Laboratory data

compound	cell volume V (measured) [Å³]
ErH10C5NO8 (P21, 50 atoms per cell, 290 K, diffraction)	457
KInTe2 (I4/mcm, Z = 4)	536
ScSb (rock salt, Fm-3m, 8 atoms per cell)	200
MoN (hexagonal delta, P63mc, Z = 8, powder XRD)	160
LaP (NaCl type, Fm-3m, Z = 4)	219
BaSO4 (Pnma, 24 atoms per cell, diffraction)	346
Ti5P3 (Mn5Si3 type, P63/mcm, Z = 2, Ti-rich)	229
MgTe (wurtzite, P63mc, Z = 2)	130
NdCoGe (P4/nmm, Z = 2, diffraction)	116
ZrP (β, TiP type, hexagonal, P63/mmc, 8 atoms per cell)	148
CoSb3 (Im-3, Z = 8, powder, 300 K, synchrotron X-ray diffraction)	737
BaNd2CoS5 (I4/mcm, Z = 4, diffraction)	828